Tables give the first ionization energy of zirconium as 640 kJ/mol. Tables give the first ionization energy of hydrogen as 1312 kJ/mol.